Simulation summary

## AgPb2Br5 [C2/c], at 2 GPa
CHGNet 0.3.0 (machine-learned potential) results
volume: 28.6 Å³/atom
lab value: AgPb2Br5 (C2/c) at ambient pressure: volume = 29.22 Å³/atom (diffraction)

## Zn2TeSe [Cm]
Stillinger-Weber (force field) results
volume: 33.2 Å³/atom

## CdZn4Al2 [C2/m]
PBEsol results
volume: 16.2 Å³/atom

## Ag3PS4 [P-43m], +0.5% biaxial strain parallel to (111)
r2SCAN results
volume: 21.9 Å³/atom
lab value: unstrained Ag3PS4 (Pmn21): volume = 21.32 Å³/atom (diffraction)

## Mg2PdAu6 [C2/m]
r2SCAN results
volume: 17.0 Å³/atom

## BaLaMgSbO6 [F-43m]
r2SCAN results
volume: 13.0 Å³/atom

## CuAuGeSe3 [Pna21]
r²SCAN+rVV10 results
volume: 22.9 Å³/atom

## ordered Mg0.8Zn0.2O [I4/m], +1% biaxial strain parallel to (100)
LDA results
volume: 9.3 Å³/atom

## HoRh2 [Fd-3m]
OFR2 results
volume: 17.1 Å³/atom
lab value: volume = 17.06 Å³/atom (diffraction)

## MgAu6Zn5 [Immm]
r2SCAN results
volume: 15.9 Å³/atom

## Cs4Pb2Cl4I3Br [Amm2]
HSE06 results
volume: 44.6 Å³/atom

## MnRh2Ga [Fm-3m], under uniaxial strain of -1.5% in the [001] direction
r²SCAN+rVV10 results
volume: 13.4 Å³/atom